First-principles data

Task: estimate the HSE06 hybrid DFT result for C14H12FeN2O6 [C2/c].
Answer: calculated direct gap Eg^dir 2.55 eV

Q: What does HSE06 hybrid DFT give for C15H10BrClO3 [P-1]?
A: The calculated direct gap Eg^dir is 4.17 eV and the calculated band gap including spin-orbit coupling is 4.13 eV.

Task: estimate the HSE06 hybrid DFT result for As3GeNa [P21/m].
Answer: calculated direct gap Eg^dir 0.93 eV and calculated band gap including spin-orbit coupling 0.78 eV

Q: What does HSE06 hybrid DFT give for Rb2NaHoCl6 [I4/m] (remark: 4f levels left out)?
A: The calculated direct gap Eg^dir is 6.80 eV.

Q: What does r²SCAN+rVV10 give for Tl2MnTi2Se6 [C2/m]?
A: The calculated direct gap Eg^dir is 0.35 eV and the calculated band gap including spin-orbit coupling is 0.20 eV.

Task: estimate the HSE06 hybrid DFT result for As2Cs4S5 [Cm].
Answer: calculated direct gap Eg^dir 3.12 eV and calculated band gap including spin-orbit coupling 2.99 eV

Q: What does HSE06 hybrid DFT give for As2Ce2O2PdTi [P-4m2]?
A: The calculated direct gap Eg^dir is 0.64 eV.

Q: What does HSE06 hybrid DFT give for BaBiO3 [R-3]?
A: The calculated direct gap Eg^dir is 2.44 eV.

Task: estimate the HSE06 hybrid DFT result for C3H10NO3P [P21].
Answer: calculated direct gap Eg^dir 7.47 eV and calculated band gap including spin-orbit coupling 7.47 eV

Task: estimate the DFT (PBE) result for orthorhombic potassium tetrathioantimonate.
Answer: calculated direct gap Eg^dir 2.15 eV

Q: What does r2SCAN meta-GGA give for AgCeLiSe3 [P21/m]?
A: The calculated direct gap Eg^dir is 0.24 eV.

Q: What does HSE06 hybrid DFT give for CaO6ReSr2 [P21/c]?
A: The calculated direct gap Eg^dir is 1.08 eV.

Q: What does r²SCAN+U+rVV10 give for Cl6CrIn2Sn [P-1]?
A: The calculated direct gap Eg^dir is 1.21 eV and the calculated band gap including spin-orbit coupling is 1.16 eV.

Q: What does HSE06 hybrid DFT give for C15H17N3O4 [P-1]?
A: The calculated direct gap Eg^dir is 3.61 eV and the calculated band gap including spin-orbit coupling is 3.52 eV.

Q: What does HSE06 hybrid DFT give for Cu2AlBS4 [I-4]?
A: The calculated direct gap Eg^dir is 2.98 eV.

Q: What does HSE06 hybrid DFT give for Ac3Ga5O14Pb [P321]?
A: The calculated direct gap Eg^dir is 4.10 eV, the calculated band gap including spin-orbit coupling is 4.01 eV and the calculated smallest direct gap including spin–orbit coupling (SOC) is 4.04 eV.

Task: estimate the HSE06 hybrid DFT result for Ruddlesden–Popper O10Sr4Ti3.
Answer: calculated direct gap Eg^dir 3.72 eV

Q: What does HSE06 hybrid DFT give for Rb2KAg3Bi2 [R-3m]?
A: The calculated direct gap Eg^dir is 1.79 eV, the calculated band gap including spin-orbit coupling is 1.25 eV and the calculated smallest direct gap including spin–orbit coupling (SOC) is 1.45 eV.

Task: estimate the HSE06 hybrid DFT result for GeKRbSe3 [P-1].
Answer: calculated direct gap Eg^dir 2.63 eV and calculated band gap including spin-orbit coupling 2.52 eV

Task: estimate the HSE06 hybrid DFT result for BaCu2S4Zr [I222].
Answer: calculated direct gap Eg^dir 2.33 eV and calculated band gap including spin-orbit coupling 2.11 eV

Q: What does HSE06 hybrid DFT give for BrFOPb2 [Cmme]?
A: The calculated direct gap Eg^dir is 3.56 eV, the calculated band gap including spin-orbit coupling is 3.02 eV and the calculated smallest direct gap including spin–orbit coupling (SOC) is 3.38 eV.

Q: What does HISS give for thorium oxide sulfide [P4/nmm] (using the r²SCAN-relaxed structure)?
A: The calculated direct gap Eg^dir is 2.52 eV.
In the lab, ThOS (P4/nmm) shows a band gap of 2.22 eV (single crystal, single-crystal optical absorption).

Task: estimate the HSE06 hybrid DFT result for C6H4IN3 [P21/c].
Answer: calculated direct gap Eg^dir 3.82 eV, calculated band gap including spin-orbit coupling 3.66 eV and calculated smallest direct gap including spin–orbit coupling (SOC) 3.80 eV

Q: What does r²SCAN+rVV10 give for AgBr6Sr [P-1]?
A: The calculated direct gap Eg^dir is 0.46 eV.

Q: What does HSE06 hybrid DFT give for AmCe2O6 [P-3m1]?
A: The calculated direct gap Eg^dir is 1.66 eV.

Q: What does HSE06 hybrid DFT give for Y3MoO7 [C2221]?
A: The calculated direct gap Eg^dir is 1.40 eV.

Q: What does HSE06 hybrid DFT give for CaF8LiPu [C2]?
A: The calculated direct gap Eg^dir is 3.27 eV.

Task: estimate the vdW-DF3-opt2 result for bismuth tellurium iodide [P3m1].
Answer: calculated direct gap Eg^dir 1.11 eV
As measured, BiTeI (P-3m1) has a band gap of 0.38 eV.

Q: What does r2SCAN meta-GGA give for LiScW2O8 [C2/c]?
A: The calculated direct gap Eg^dir is 3.87 eV and the calculated band gap including spin-orbit coupling is 3.81 eV.

Q: What does HSE06 hybrid DFT give for I2LaO2Y [P4mm]?
A: The calculated direct gap Eg^dir is 4.61 eV, the calculated band gap including spin-orbit coupling is 4.08 eV and the calculated smallest direct gap including spin–orbit coupling (SOC) is 4.25 eV.

Task: estimate the HSE06 hybrid DFT result for BaCrN4Th [P21/m].
Answer: calculated direct gap Eg^dir 2.93 eV, calculated band gap including spin-orbit coupling 2.67 eV and calculated smallest direct gap including spin–orbit coupling (SOC) 2.91 eV

Task: estimate the HSE06 hybrid DFT result for Na2Se2TeZr [C2/m].
Answer: calculated direct gap Eg^dir 2.03 eV, calculated band gap including spin-orbit coupling 1.50 eV and calculated smallest direct gap including spin–orbit coupling (SOC) 1.91 eV